First-principles data

MgYZn2Pb (I-4m2) by DFT (LDA) -> density of states within about 0.2 eV of the Fermi energy 0.240 states/eV per atom
La5Fe2Ag (I4/mcm) by DFT-r2SCAN -> electric field gradient Vzz at Fe -4.54 ×10²¹ V/m², quadrupole asymmetry parameter for iron 0.79, electric field gradient Vzz at Ag -3.71 ×10²¹ V/m², quadrupole asymmetry parameter for silver 0.73
TlCu7O4 (C2/m) by DFT-r2SCAN -> hole effective mass mh* harmonically averaged over directions 0.505 m_0
Cu2CdSnTe2S2 (Fmm2) by vdW-DF2 -> max. Γ phonon freq. (computed cell) 232.8 cm⁻¹
Co2GaGe2 (P-3m1) by DFT-r2SCAN -> heat of formation -0.07 eV atom⁻¹
HfNbMo6 (P4/mmm) by DFT-PBEsol -> density of states within about 0.2 eV of the Fermi energy 0.598 states/eV per atom, G_VRH 97.09 GPa, polycrystalline Young's modulus (Hill) 256.8 GPa, elastic stiffness constant C11 362.8 GPa, elastic stiffness constant C12 207.3 GPa, elastic stiffness constant C13 152.7 GPa
Ti5MnCo4 (P4/mmm) by DFT-r2SCAN -> absorption cross section per unit volume of a small sphere in water from 400 to 700 nm 7.7 μm²/μm³, absorption cross section per unit volume of a small sphere in water from 700 to 1350 nm 4.6 μm²/μm³
PdAl3 (P2_1/m), substitutional Zn on the Al site (3-fold site), 1 out of 36 by DFT-PBEsol -> ΔE_sub -0.02 eV
Ag2PdP2O7 (C2/c) by DFT-r2SCAN -> P–O nearest-neighbor distance 1.50 Å, Pd–O nearest-neighbor distance 2.02 Å, Ag–O nearest-neighbor distance 2.31 Å
CrP4O11 (P2_1/c) by r²SCAN+U -> 3d orbital population per Cr atom (occupied states) 4.3, centroid of the occupied Cr 3d PDOS (E_VBM = 0) -1.60 eV, 3p orbital population per P atom (occupied states) 0.8, centroid of the occupied P 3p PDOS (E_VBM = 0) -8.10 eV, 2p orbital population per O atom (occupied states) 4.6, centroid of the occupied O 2p PDOS (E_VBM = 0) -6.25 eV
PtGaCrO6 (P4_2nm) by DFT-r2SCAN -> K0 242 GPa
amorphous Si66B27Ba7 oxynitride with 19% N by r²SCAN+rVV10 (remark: a learned potential made the glass) -> longitudinal elastic wave speed 5.73 km s⁻¹, transverse sound velocity 3.30 km s⁻¹
Sr2MnTaO6 (P2_1/c), temperature: 300 K by r²SCAN+U -> median MFP of heat-carrying phonons 13 nm, v_median of heat-carrying phonons 2.7 km s⁻¹, median phonon scattering time for heat-carrying modes 4.6 ps
PtAu2Sn4 (C2/m) by DFT-r2SCAN -> interband ε2 at 0.5 eV 61, interband ε2 at 0.75 eV 61, interband ε2 at 1 eV 45, interband ε2 at 1.25 eV 38, interband ε2 at 1.5 eV 31, interband ε2 at 2 eV 26
Rb2GdThO3N (Pm) by an estimate of Ce³⁺'s light (r²SCAN+U ΔSCF and a learned potential's force constants) -> estimated ΔE_Stokes(Ce³⁺) 0.36 eV, estimated spectral width of each of the two luminescence bands of trivalent cerium at 300 K 257 meV
AlGeSe3 (R-3) by DFT-HSE06 -> calculated min. direct gap 2.59 eV